Computed values

orthorhombic PrOsC₂ (Amm2); PET-OMat, quasi-harmonic to first order, at constant pressure (on a structure that the potential relaxed and DFT didn't); heat capacity at constant pressure at 300 K by a learned potential: 78.0 J/(mol K)
monoclinic Pr₂Ni₅B₄ (C2/m); r²SCAN, quasi-harmonic to first order, at constant pressure, with the electrons' part, if any; heat capacity at constant pressure at 300 K by r2SCAN: 230 J/(mol K)
tetragonal CaMg₄Ge₃ (P4/mmm), element: Ca; a learned potential, harmonic, on a structure that the potential relaxed and DFT didn't; ratio of the lowest phonon gap's upper edge to its lower (1 if there is no gap) by a learned potential: 1.09; zero-point energy by a learned potential: 33.5 meV per atom; vibrational entropy at 298 K by a learned potential: 256.0 J/(mol K); mean frequency of Ca's vibrations by a learned potential: 110 cm⁻¹; root-mean-square displacement of Ca along one axis at 298 K by a learned potential: 0.136 Å
monoclinic BiSbBr₂ (C2/m); r²SCAN+D4, harmonic; ratio of the lowest phonon gap's upper edge to its lower (1 if there is no gap) by r2SCAN: 1; zero-point energy by r2SCAN: 17.4 meV per atom; vibrational entropy at 298 K by r2SCAN: 195.6 J/(mol K); harmonic heat capacity at 298 K by r2SCAN: 97.6 J/(mol K)
CaRh2P2 (I4/mmm); PBEsol with the coupling to phonons; Sommerfeld coefficient γ: 10.89 mJ/(mol K²); vs measured: Sommerfeld coefficient = 10.7 mJ/(mol K²) (by heat capacity, on single crystals)
FeOBr (Pmmn); PET-OMat, harmonic (on a structure that the potential relaxed and DFT didn't); ratio of the lowest phonon gap's upper edge to its lower (1 if there is no gap) by a learned potential: 1; zero-point energy by a learned potential: 44.6 meV per atom; vibrational entropy at 298 K by a learned potential: 86.4 J/(mol K); harmonic heat capacity at 298 K by a learned potential: 65.1 J/(mol K)
InGaAl2P4 (P-42m); PBEsol; lowest optical phonon at the zone centre (negative if imaginary): 75.76 cm⁻¹; mean linear thermal expansion coefficient at 300 K: 3.441 10⁻⁶/K; mean Grüneisen parameter at 300 K: 0.502; heat capacity at constant pressure at 300 K: 172.00 J/(mol K); entropy at 298.15 K: 203.76 J/(mol K)
GeSi2O6 (I-42m); PET-MAD, harmonic (on a structure that the potential relaxed and DFT didn't); ratio of the lowest phonon gap's upper edge to its lower (1 if there is no gap) by a learned potential: 1.05; zero-point energy by a learned potential: 94.8 meV per atom; vibrational entropy at 298 K by a learned potential: 144.0 J/(mol K); harmonic heat capacity at 298 K by a learned potential: 142.2 J/(mol K)
tetragonal BaZnPF (P4/nmm); PBEsol, quasi-harmonic to first order, at constant pressure; heat capacity at constant pressure at 300 K by PBEsol: 95.2 J/(mol K)
B19 AuCd (Pmma); PBEsol; mean linear thermal expansion coefficient at 300 K: 21.24 10⁻⁶/K; mean Grüneisen parameter at 300 K: 3.305; heat capacity at constant pressure at 300 K: 52.54 J/(mol K); entropy at 298.15 K: 97.92 J/(mol K); vs measured: AuCd (phase not stated): standard entropy = 23.9 cal/(mol K) (298.15 K); AuCd (phase not stated): linear thermal expansion coefficient = 18.9 10⁻⁶/K (293 K)
tetragonal LaAu₃In₄ (P4/mmm), element: La; a learned potential, harmonic, at constant volume, on a structure that the potential relaxed and DFT didn't; harmonic heat capacity at 298 K by a learned potential: 195.2 J/(mol K)
Ge2Si (I41/amd); PBEsol; lowest optical phonon at the zone centre (negative if imaginary): 86.01 cm⁻¹; mean linear thermal expansion coefficient at 300 K: 4.837 10⁻⁶/K; mean Grüneisen parameter at 300 K: 0.660; heat capacity at constant pressure at 300 K: 66.48 J/(mol K); entropy at 298.15 K: 83.52 J/(mol K)
orthorhombic Na₃GdO₃ (Pmmm); a learned potential, harmonic, at constant volume, on a structure that the potential relaxed and DFT didn't; harmonic heat capacity at 298 K by a learned potential: 151.2 J/(mol K)
trigonal CsBa₂InPa₂O₉ (P3̄m1), temperature: 300; self-consistent phonons (a learned potential corrected by r²SCAN, on DFT's structure as the potential relaxed it when warm); vibrational free energy at 300 K by SCPH in a potential corrected to r2SCAN: 0.3 meV per atom; vibrational entropy at 300 K by SCPH in a potential corrected to r2SCAN: 422 J/(mol K); temperature from which it is stable by SCPH in a potential corrected to r2SCAN: 120 K
tetragonal yttrium dicarbide (YC2) (I4/mmm); PBEsol, harmonic, at constant volume; harmonic heat capacity at 298 K by PBEsol: 55.8 J/(mol K)
orthorhombic HfOsP (Pnma); PBEsol, harmonic; ratio of the lowest phonon gap's upper edge to its lower (1 if there is no gap) by PBEsol: 1.73; zero-point energy by PBEsol: 36.9 meV per atom; vibrational entropy at 298 K by PBEsol: 93.3 J/(mol K)
gallium arsenide (GaAs), 4 GPa; PET-OMAD-S (machine-learned potential); mean linear thermal expansion coefficient at 300 K: 4.048 10⁻⁶/K; mean Grüneisen parameter at 300 K: 0.566; heat capacity at constant pressure at 300 K: 46.30 J/(mol K); entropy at 298.15 K: 66.02 J/(mol K); vs measured: GaAs (F-43m) at ambient pressure: linear thermal expansion coefficient = 5.73 10⁻⁶/K (295 K), Grüneisen parameter = 0.72 (298 K), heat capacity = 46.2 J/(mol K) (298.15 K, evaluated compilation), standard entropy = 64.2 J/(mol K) (298.15 K, evaluated compilation)
cubic barium aluminum tantalate (Ba2AlTaO6) (Fm3̄m); a learned potential, harmonic, at constant volume, on a structure that the potential relaxed and DFT didn't; harmonic heat capacity at 298 K by a learned potential: 195 J/(mol K)
Ca2ScAsO6 (R-3); r²SCAN, harmonic; ratio of the lowest phonon gap's upper edge to its lower (1 if there is no gap) by r2SCAN: 1.03; zero-point energy by r2SCAN: 67.6 meV per atom; vibrational entropy at 298 K by r2SCAN: 187 J/(mol K)
Heusler ZrCu₂In; PBEsol; lowest optical phonon at the zone centre (negative if imaginary): 135.3 cm⁻¹; mean linear thermal expansion coefficient at 300 K: 12.16 10⁻⁶/K; mean Grüneisen parameter at 300 K: 1.932; heat capacity at constant pressure at 300 K: 98.76 J/(mol K); entropy at 298.15 K: 149.52 J/(mol K)
tetragonal MgAl₂SnAs₄ (I4̄), temperature: 300; self-consistent phonons (a learned potential corrected by r²SCAN, on DFT's structure as the potential relaxed it when warm); vibrational free energy at 300 K by SCPH in a potential corrected to r2SCAN: -9.9 meV per atom; vibrational entropy at 300 K by SCPH in a potential corrected to r2SCAN: 244.0 J/(mol K); temperature from which it is stable by SCPH in a potential corrected to r2SCAN: 0.0 K
MgNiF6 (R-3); PBEsol, harmonic; ratio of the lowest phonon gap's upper edge to its lower (1 if there is no gap) by PBEsol: 1.08; zero-point energy by PBEsol: 61.6 meV per atom; vibrational entropy at 298 K by PBEsol: 164.0 J/(mol K); harmonic heat capacity at 298 K by PBEsol: 157.6 J/(mol K)
hexagonal WVN₂ (P6̄m2); PET-OMAD-S (machine-learned potential); lowest optical phonon at the zone centre (negative if imaginary): 209.8 cm⁻¹; mean linear thermal expansion coefficient at 300 K: 5.254 10⁻⁶/K; thermal expansion coefficient across the c axis at 300 K: 4.591 10⁻⁶/K; thermal expansion coefficient along the c axis at 300 K: 6.580 10⁻⁶/K; mean Grüneisen parameter at 300 K: 1.597; heat capacity at constant pressure at 300 K: 74.80 J/(mol K)
cubic TiNb₃C₄ (Pm3̄m); PBEsol; mean linear thermal expansion coefficient at 300 K: 5.317 10⁻⁶/K; mean Grüneisen parameter at 300 K: 1.768; heat capacity at constant pressure at 300 K: 146.24 J/(mol K); entropy at 298.15 K: 124.48 J/(mol K)